Computed values

compound & symmetry & case & functional & remark & result & experiment \\
\hline
orthorhombic NbC$_2$H$_6$SeCl$_5$ & Cmc2$_1$ & - & r2SCAN+rVV10 & - & electric field gradient V$_{zz}$ at Nb 5.90 ×10²¹ V/m²; electric field gradient asymmetry η at the niobium nucleus 0.10; abs(C$_Q$) for Nb 45.6 MHz; Nb NQR frequency ν$_{NQR}$ (highest line) 7.60 MHz; electric field gradient V$_{zz}$ at C 3.33 ×10²¹ V/m²; electric field gradient asymmetry η at the carbon nucleus 0.02 & - \\
tetragonal K$_4$CdAsP & I4mm & (211)-oriented surface & r²SCAN & may be polar & E$_{surf}$ 0.2 J/m^2 & - \\
monoclinic Sc$_6$SbP$_2$S$_3$ & C2/m & - & r²SCAN & - & number of electrons in occupied 3p states per P atom 4.1; P 3p-band center vs. E$_F$ (occupied states) -3.55 eV; number of electrons in occupied 3p states per S atom 4.8; S 3p-band center vs. E$_F$ (occupied states) -5.23 eV & - \\
trigonal ordered NaSn$_{0.5}$Ge$_{0.5}$P & P3m1 & - & r2SCAN+rVV10 & - & E$_f$ -0.4 eV per atom & - \\
tetragonal Ni$_4$Au$_3$ & I4/mmm & - & GGA-PBEsol & - & near-Fermi-level density of states (DOS, window half-width ≈ 0.2 eV) 1.231 states/eV per atom; spin polarisation near the Fermi level -68.08 %; max. atomic spin moment m$_s$ 0.533 μB & - \\
monoclinic CsUO$_3$Cl & P2$_1$/m & T/K = 300 & r²SCAN & - & lattice thermal conductivity along the a axis 0.61 W m⁻¹ K⁻¹; b-axis lattice thermal conductivity 2.1 W m⁻¹ K⁻¹; lattice thermal conductivity κ$_l$ in the c direction 0.41 W m⁻¹ K⁻¹ & - \\
P2/c MgWO4(110) on P21/m HfSe3(10-1) & - & - & r2SCAN+rVV10 & - & ideal work of separation 0.500 J/m^2; smallest cross-interface atomic separation 2.26 Å; interface dipole (ID) -0.141 eV & - \\
Tl3Fe2S4 & Pnma & - & r²SCAN & - & net magnetic moment μ 0.0 μB per atom & - \\
orthorhombic MgAs$_2$ & Pna2$_1$ & - & GGA-PBEsol & - & E$_f$ -0.2 eV per atom & - \\
orthorhombic Ca$_2$Ta$_2$O$_7$ & Cmc2$_1$ & holes & HSE06 with spin–orbit coupling & - & thermopower at 600 K for a doping level of 1e+18 cm⁻³ 762 μV/K; thermopower at 600 K for a doping level of 1e+19 cm⁻³ 563 μV/K; thermopower at 600 K for a doping level of 1e+20 cm⁻³ 366 μV/K; thermopower at 600 K for a doping level of 1e+21 cm⁻³ 173 μV/K & - \\
hexagonal V$_4$C$_2$SbS & P$\bar{6}$m2 & - & r²SCAN & - & highest spin moment in any atom-centred sphere 0.69 μB & - \\
AgCd2GaS4 & Pmn21 & Si on Ga's site, in the growth that favours it most & r2SCAN with HSE06 band edges & further charges may be stable & defect formation energy at the valence band maximum (q = +1) -0.99 eV; defect formation energy at the valence band maximum (q = 0) 1.20 eV & - \\
AgSiF6 & P-1 & T = 300 K & r²SCAN & - & median free path of the heat carriers 13 nm; κ-weighted median phonon speed 2.6 km s⁻¹; thermal-conductivity-weighted median phonon lifetime 4.7 ps & - \\
monoclinic K(HF)(H$_2$PO$_4$) & P2$_1$/c & - & HSE & - & calculated band gap E$_g$ 7.7 eV & - \\
monoclinic V$_5$(PO$_4$)$_2$(P$_2$O$_7$)$_2$ & P2$_1$/c & - & HSE & - & calculated spin-resolved band gap (one channel) 3.22 eV & - \\
ZnB4O7(0 1 0) slab & Cmcm & terminated by O over 2 B (out of B2O4), Zn, 4 O (out of B2O4) and 2 O, from the bulk band edges & HSE & - & conduction band minimum below the vacuum level -0.1 eV & - \\
monoclinic C$_{24}$H$_{10}$Cl$_4$N$_2$ & C2/c & - & r2SCAN+rVV10 & - & electric field gradient V$_{zz}$ at N -8.24 ×10²¹ V/m²; electric field gradient asymmetry η at the nitrogen nucleus 0.16; abs(C$_Q$) for N 4.07 MHz; N NQR frequency ν$_{NQR}$ (highest line) 3.22 MHz & - \\
monoclinic Cu$_3$Cr(PO$_4$)$_4$ & Pm & - & r²SCAN & - & first-neighbor distance r(P–O) 1.50 Å; first-neighbor distance r(Cu–O) 1.83 Å; first-neighbor distance r(Cr–O) 1.89 Å & - \\
cubic Mg$_2$Ge & - & Li at an interstitial site (Li$_{i}$), Δμ at the growth limit of lowest defect ΔH$_f$ & r2SCAN with HSE06 band edges & - & defect formation energy at the valence band maximum (q = +1) -0.10 eV; defect formation energy at the valence band maximum (q = 0) 0.41 eV & - \\
tetragonal Ti$_5$Te$_4$(110) grown on orthorhombic SrSn(010) & - & - & r2SCAN+rVV10 & - & ideal work of separation 0.69 J/m^2; smallest cross-interface atomic separation 3.08 Å; contact potential difference Φ(Ti$_5$Te$_4$) − Φ(SrSn) 1.70 eV & - \\
orthorhombic BaYAgSeS$_2$ & Cmcm & - & r2SCAN+rVV10 & - & average electron effective mass 0.79 m0 & - \\
triclinic LaBO$_3$ & P$\bar{1}$ & - & r²SCAN & - & bulk modulus B 98 GPa & - \\
tetragonal Sr$_2$TiO$_4$(001) deposited on tetragonal In$_2$S$_3$(001) & - & - & r2SCAN+rVV10 with HSE06 band edges & - & valence band offset of Sr$_2$TiO$_4$ with respect to In$_2$S$_3$ -1.43 eV; conduction band offset of Sr$_2$TiO$_4$ with respect to In$_2$S$_3$ 0.18 eV & - \\
triclinic FeSi$_4$P$_4$ & P1 & - & r2SCAN with spin–orbit coupling & The undoped crystal's own electrons and holes change the coefficient by 10 μV/K or more up to 10¹⁸ per cm³ at 900 K, and the second set's often at heavier doping and lower temperature too. Those values hang on the gap, and on giving electrons and holes the same relaxation time. r2SCAN usually makes a gap too narrow. HSE06 gives these bands a gap of 1.76 eV & thermoelectric power of the undoped crystal along its lowest-resistivity direction at 600 K -883 μV/K; thermoelectric power of the undoped crystal along its lowest-resistivity direction at 900 K -604 μV/K; intrinsic S at T = 600 K along the principal axis with the second-largest σ -728 μV/K; intrinsic S at T = 900 K along the principal axis with the second-largest σ -483 μV/K; intrinsic Seebeck coefficient along the least conductive principal axis at 900 K -60 μV/K & - \\
CuSnP & R-3m & - & r2SCAN+rVV10 & - & calculated density 6.27 g/cm³; formation energy with respect to competing phases 114 meV per atom; energy of cohesion 3.70 eV per atom; DOS at the Fermi level 0.23 per eV per atom & - \\
GeS0.375Se0.625 & Pnma & random alloy & HSE & - & band gap from the valence band maximum to the conduction band edge near k = (0, 0.36, 0) 1.51 eV; band gap from the valence band maximum to the conduction band edge near k = (0, 0.48, 0.09) 1.56 eV; band gap from the valence band maximum to the conduction band edge near k = (0, 0.38, 0.22) 1.57 eV & - \\
rhombohedral Nd(HCO$_2$)$_3$ & R3m & - & r²SCAN & - & Nd root mean square displacement (1D RMSD) at 0 K 0.033 Å; H root mean square displacement (1D RMSD) at 0 K 0.149 Å; C root mean square displacement (1D RMSD) at 0 K 0.063 Å; O root mean square displacement (1D RMSD) at 0 K 0.066 Å & - \\
rutile ZnF$_2$ & - & vacancy on the F sublattice (V$_{F}$) & r2SCAN with HSE06 band edges & - & (+1/-1) charge transition level above the VBM 4.86 eV; (+1/-1) charge transition level below the CBM 1.30 eV & - \\
Fm-3m NdS(100) on F-43m CdSe(100) & - & - & r2SCAN+rVV10 with HSE06 band edges & this method failed a lab check: a barrier's change between two metals on one substrate; 4f levels left out & φ$_{Bn}$ -0.47 eV; φ$_{Bp}$ 1.86 eV & - \\
orthorhombic ZnP$_2$ & Pna2$_1$ & at 20 GPa & r²SCAN & - & orientationally averaged effective hole mass (harmonic average) 0.356 m0 & ZnP2 (P21/c) at ambient pressure: hole mass = 4.27 m_e (along a, exciton reflectivity and transmission spectra) \\
rhombohedral PbSnSSe & R3m & - & CHGNet 0.3.0 (machine-learned potential) & - & atomic volume 27 Å^3/atom & - \\
orthorhombic YAgSe$_2$ & P2$_1$2$_1$2$_1$ & - & r²SCAN & - & elastic constant C$_{44}$ 28.8 GPa; elastic constant C$_{55}$ 27.7 GPa; elastic constant C$_{66}$ 22.7 GPa & - \\